Within r2SCAN meta-GGA, Cu3Pt3Sc2 (Pmmm) is found to have an absorption of a small sphere in water (400 to 700 nm) of 12 μm²/μm³ and an absorption of a small sphere in water (700 to 1350 nm) of 4.0 μm²/μm³.

Al on Sn's site in Ca2TiSnSi2O10 (P-1) was studied in r2SCAN with HSE06 band edges, where its zero phonon line (electron capture at charge 0) equals 3.65 eV, its relaxation energy (electron capture at charge 0) equals 1.53 eV, its mean phonon energy (electron capture at charge 0) equals 71 meV, its lower bound on the Huang Rhys factor (electron capture at charge 0) equals 21.5, its classical barrier to nonradiative capture (electron capture at charge 0) equals 0.73 eV and its emission peak if radiative (electron capture at charge 0) equals 2.11 eV.

Mg2TiNbO5N (P1) was studied in r2SCAN meta-GGA, where its bulk modulus equals 171 GPa.

Within r2SCAN meta-GGA, a neutral Au-on-In antisite in AuAgIn4 (P4/mmm) (24-atom cell) is found to have a mean outward shift of the defect site's first shell of neighbours of 0.037 Å and a largest shift of a host atom of 0.135 Å.

The Si–vacancy complex (Si_Hf–V_Hf) in monoclinic hafnia was studied in r2SCAN meta-GGA (remark: Si_Hf–v_Hf(-4) may not be converged; Si_Hf–v_Hf can rearrange into a lower defect), where its transition level above valence band (-3/-4) equals 1.05 eV.

monoclinic cupric fluoride (P21/c) was studied in r2SCAN meta-GGA, where its volume equals 11.5 Å³/atom. Measurements on it find a volume of 11.45 Å³/atom (diffraction).

Hf2PRh5 (Pbam) was studied in r2SCAN meta-GGA, where its states at the Fermi level per eV per atom of its element (Hf 5d) equals 0.018, its states at the Fermi level per eV per atom of its element (Rh 4d) equals 0.081 and its states at the Fermi level per eV per atom of its element (P 3p) equals 0.025.

Within r2SCAN meta-GGA, Al3F12KRb2 (R-3m) is found to have a quadrupole coupling size (K) of 2.85 MHz, a highest NQR line (K) of 1.42 MHz, a field gradient Vzz (Al) of -3.20 ×10²¹ V/m², a field gradient's asymmetry (Al) of 0.04, a quadrupole coupling size (Al) of 11.3 MHz and a highest NQR line (Al) of 3.40 MHz.

A (100)-oriented surface of Br4KNbS (C2) was studied in band alignment (HSE06, as a correction to r2SCAN+rVV10), where its limiting barrier from rutile TiO2 by HSE06 equals -0.77 eV, its barrier for holes from rutile TiO2 by HSE06 equals -0.77 eV and its barrier for electrons from rutile TiO2 by HSE06 at the most stable face equals -0.11 eV.

CuHfRh2 (Fm-3m) was studied in r2SCAN meta-GGA, where its electrons per atom (filled shells, Hf 5d) equals 2.8, its band centre from the Fermi level (filled shells, Hf 5d) equals -3.02 eV, its electrons per atom (filled shells, Rh 4d) equals 8.4, its band centre from the Fermi level (filled shells, Rh 4d) equals -2.44 eV, its electrons per atom (filled shells, Cu 3d) equals 9.7 and its band centre from the Fermi level (filled shells, Cu 3d) equals -2.14 eV.

Ca2FeO6Pd (C2/m) was studied in r2SCAN+U, where its bulk over shear modulus equals 3.29, its longitudinal sound speed equals 6.65 km/s, its transverse sound speed equals 3.10 km/s, its mean sound speed equals 3.49 km/s, its Debye temperature equals 463 K and its minimum lattice thermal conductivity equals 1.4 W/(m K).

Within r2SCAN meta-GGA, AsO4Pd (Pnc2) is found to have an energy above hull of 105 meV/atom, a cohesive energy of 3.88 eV/atom and a density of 6.74 g/cm³.

ferric iodide (R-3) was studied in r2SCAN+rVV10, where its lattice constant a equals 6.953 Å, its lattice constant c equals 20.01 Å, its density equals 5.192 g/cm³ and its mean distance to the nearest neighbour equals 2.766 Å.

Within r2SCAN+U ΔSCF, scaled to measurement, delta′-strontium metasilicate is found to have an estimated energy of Ce³⁺'s lowest 4f-5d absorption of 3.78 eV.

AuN2STi4 (P-6m2) was studied in r2SCAN meta-GGA, where its calculated band gap equals 0.00 eV.

AgF6MgRh (P-31c) was studied in r2SCAN meta-GGA, where its rms displacement along one axis at 0 K (Ag) equals 0.046 Å, its rms displacement along one axis at 0 K (Mg) equals 0.054 Å, its rms displacement along one axis at 0 K (Rh) equals 0.037 Å and its rms displacement along one axis at 0 K (F) equals 0.065 Å.